First-principles data

MgZnO2 in R-3m, #166 by revPBE+D3(BJ) → mean atomic volume 9.6 A^3/atom
w-BN in P63mc, -3.6% biaxial strain in the (10-10) plane by PBEsol → compression modulus 485 GPa [measured: unstrained BN (wurtzite, P63mc): bulk modulus 400 GPa (300 K)]
VSI in P2_1/m, #11, double counting: following, kelvin: 600 by PBEsol+DMFT at 600 K → proportion of states on the magnetic ions at the poorer edge of the DMFT band gap, defined as 0 if the gap is absent or set by a broad band 0.0 %
germanium monosulfide (GeS) in P-6m2, #187 by revTPSS → theoretical bandgap energy 0.00 eV [measured: GeS (Pnma): band gap 1.59 eV (single crystal, room-temperature absorption)]
TiGe2TeF6 in P1 by r2SCAN+rVV10 → theoretical bandgap energy 0.74 eV
BaPbHgF6 in Imm2, #44 by r2SCAN → E_form -2.77 eV/atom
chromium trichloride (CrCl3) in R-3c, #167 by r2SCAN+rVV10 → mean atomic volume 20.1 A^3/atom [measured: CrCl3 (P3212): volume 22.60 Å³/atom (diffraction)]
bismuth trisulfide (Bi2S3) in R-3m, #166 by r2SCAN → high-frequency relative permittivity 11.76 [measured: Bi2S3 (orthorhombic, Pnma): electronic permittivity 10.9]
CNSeCl in Pnma by PBE+D3 → volumetric mass density 2.60 g/cm^3
MgV8O9 in C2/m, #12 by r2SCAN → largest local moment 2.10 μ_B, saturation magnetic polarisation Js 0.00 T, energy advantage of parallel spin alignment over the best alternative arrangement -406 meV per magnetic atom
CaCo2Si2 in I4/mmm by r2SCAN → maximum zone-center phonon frequency without the nonanalytic correction 403 cm^-1, minimum optical vibrational frequency 217 cm^-1, phonon ω_rms 286 cm^-1
EuLu2O4 in Cmcm, #63 by r2SCAN → elastic shear modulus 73 GPa, elastic modulus 187 GPa
As3POS5 in P1, #1 by r2SCAN+D4 → volumetric mass density 2.91 g/cm^3
Cs2(BF4)Cl in I4/mcm, #140 by PBEsol → volumetric mass density 3.55 g/cm^3
Fe3Co2Ni in Cmmm by PBE → mean atomic volume 11.5 A^3/atom
O3-NaRhO2 by PET-OMAD-S (machine-learned potential) → mean atomic volume 10.7 A^3/atom [measured: volume 10.75 Å³/atom (diffraction)]